First-principles data

According to HSE06, Ge2 Pb1 Si1 (Amm2) (ε_[100] = +1.6%, uniaxial) has a density of states N(E) averaged over approximately E_F ± 0.2 eV of 0.036 states/eV per atom.
At the LDA level, Ta (Im-3m) (+1% biaxial strain in the (111) plane) shows a density of states N(E) averaged over approximately E_F ± 0.2 eV of 1.330 states/eV per atom, a mean magnitude of the group velocity on the Fermi surface of 6.115 10⁵ m/s, an E_strained − E_unstrained of 3.273 meV per atom and an average in-plane stress (tensile positive) of 2.812 GPa.
According to BEEF-vdW, ordered Hf2Te2.5S0.5 (C2/m) has a density of states N(E) averaged over approximately E_F ± 0.2 eV of 0.332 states/eV per atom.
At the r²SCAN level, In3 Pd2 (P-3m1) (ε_[0001] = -2.4%, uniaxial) shows a density of states N(E) averaged over approximately E_F ± 0.2 eV of 0.282 states/eV per atom, an E_strained − E_unstrained of 4.697 meV per atom and a σ (uniaxial, tension positive) of -2.874 GPa.
According to N12, YCu4Zn2 (I4/mmm) has a density of states N(E) averaged over approximately E_F ± 0.2 eV of 0.473 states/eV per atom.
According to PBEsol, Ag1 Ba5(101) (P4/mmm) (slab thickness = 8.1 Å) has a density of states N(E) averaged over approximately E_F ± 0.2 eV of 1.567 states/eV per atom.
According to r²SCAN+rVV10, Au1 Ni1 Sn1 (P-62m) has a density of states N(E) averaged over approximately E_F ± 0.2 eV of 0.527 states/eV per atom.
According to LDA, Nb1 Se1 Si1 (P4/nmm) has a density of states N(E) averaged over approximately E_F ± 0.2 eV of 0.448 states/eV per atom.
At the PBEsol level, Ni1 Pr1 Rh1 Sb1 Sn1 (P4/nmm) shows a density of states N(E) averaged over approximately E_F ± 0.2 eV of 2.153 states/eV per atom, a spin polarization ratio near the Fermi energy of 72.76 % and a largest on-site spin moment of 1.990 μB.
According to r²SCAN+SOC, Al1 Nb4 Ti5 (P4/mmm) has a density of states N(E) averaged over approximately E_F ± 0.2 eV of 1.630 states/eV per atom.
At the LDA level, Cu3Au-type CrPt3 (biaxial ε_∥ = +1.5%, (001) plane) shows a density of states N(E) averaged over approximately E_F ± 0.2 eV of 1.172 states/eV per atom, a mean magnitude of the group velocity on the Fermi surface of 2.914 10⁵ m/s, a spin polarization ratio near the Fermi energy of 59.54 %, a largest on-site spin moment of 2.482 μB, an E_strained − E_unstrained of 7.179 meV per atom and an average in-plane stress (tensile positive) of 5.346 GPa. In the lab, unstrained CrPt3 (Pm-3m) shows an ordered moment of 2.88 μB (for Cr, polarized neutron diffraction).
According to OFR2, Mo3 Nb5 (P4/mmm) (biaxial ε_∥ = +1%, (100) plane) has a density of states N(E) averaged over approximately E_F ± 0.2 eV of 0.831 states/eV per atom.
At the HSE06 level, Co3 Ga1 Sc2 (R-3m) (at 2.5 gigapascals) shows a density of states N(E) averaged over approximately E_F ± 0.2 eV of 0.453 states/eV per atom.
According to r²SCAN+SOC, Au1 Cu2 Pd5 (I4/mmm) has a density of states N(E) averaged over approximately E_F ± 0.2 eV of 0.829 states/eV per atom.
According to vdW-DF3-opt1, Cd1 Mo1 N2 (P63mc) has a density of states N(E) averaged over approximately E_F ± 0.2 eV of 0.157 states/eV per atom.
According to OFR2, In2 S1 Y2 (R-3m) (biaxial ε_∥ = -1%, (0001) plane) has a density of states N(E) averaged over approximately E_F ± 0.2 eV of 0.604 states/eV per atom.